Computed values

formula; symmetry; case; experimental value; theory; volume per atom [Å^3/atom]
hexagonal TlCrSe2; No. 194; -; -; r²SCAN; 23.5
monoclinic MgMn2N2; No. 12; -; -; r²SCAN; 10.5
B2 ScPt; No. 221; -; volume = 17.45 Å³/atom (diffraction); PBEsol; 17.3
monoclinic KLiNi2O4; No. 12; -; -; r²SCAN+U; 10.0
SrCaSi2P4; I-4; -; -; r²SCAN+rVV10; 22.0
tetragonal MgGa2GeN4; No. 121; -; -; r²SCAN; 11.5
δ′-NbN; No. 194; -; volume = 10.55 Å³/atom (diffraction); r²SCAN; 10.7
monoclinic PON; No. 9; -; -; r²SCAN; 12.6
trigonal Zr(SO4)2; No. 164; -; Zr(SO4)2 (Pnma): volume = 11.60 Å³/atom (diffraction); r²SCAN; 13.4
tetragonal Ag4SO4; No. 82; -; -; r²SCAN+D4; 15.2
cubic RhSbSe; No. 198; -; -; r²SCAN+rVV10; 19.9
tetragonal KSrH3; No. 129; -; -; PBE; 18.1
monoclinic GaSbO4; No. 13; -; -; HSE06; 10.5
Ba2MnCd3Sb4; P3m1; -; -; r²SCAN+rVV10; 31.6
Ta2Mo3; R-3m; -; -; BLYP; 17.3
orthorhombic Al2SnO4; No. 40; -; -; r²SCAN+rVV10; 13.8
rhombohedral LuCl3; No. 148; -; -; PBE; 34.3
monoclinic SnMgO2; No. 11; (001) plane strained biaxially by -1%; -; PET-OMAD-S (machine-learned potential); 15.8
MgZnO2; P-4m2; -1.6% biaxial strain in the (100) plane; -; rigid-ion Morse (force field); 11.7
zinc blende BeS; -; +1.5% uniaxial deformation along [111]; -; PET-OMAD-S (machine-learned potential); 14.3
InAs; -; -; volume = 27.79 Å³/atom (diffraction); r²SCAN; 28.5
tetragonal TaMo; No. 129; -; -; AM05; 16.3
rock-salt TiC; Fm-3m; at 3 GPa; TiC (Fm-3m) at ambient pressure: volume = 10.13 Å³/atom (diffraction); PBE; 10.0
rhombohedral PbBi2Po2Te2; No. 166; -; -; r²SCAN+rVV10; 35.4
rhombohedral ScZrAs2; No. 166; -; -; r²SCAN; 20.3
IrO2; P42/mnm; -; volume = 10.68 Å³/atom (diffraction); PET-OMAD-S (machine-learned potential); 10.5
tetragonal BaRh2Sb2; No. 129; -; -; r²SCAN+rVV10; 22.9
tetragonal Fe2ZrSi2; No. 139; -; -; r²SCAN+rVV10; 13.5
orthorhombic K2Ni3Se4; No. 70; -; -; r²SCAN+rVV10; 22.5
monoclinic Hg3Ga4Se9; No. 5; -; -; r²SCAN+rVV10; 25.7
trigonal TiSi4C5; No. 156; -; -; PBE; 10.6
Mg2CdAs2; I-42d; -; -; r²SCAN+rVV10; 24.4